[r2SCAN] LiTi2O4 spinel: V/N = 10.5 A^3/atom; vs experimental value: volume 10.55 Å³/atom (diffraction)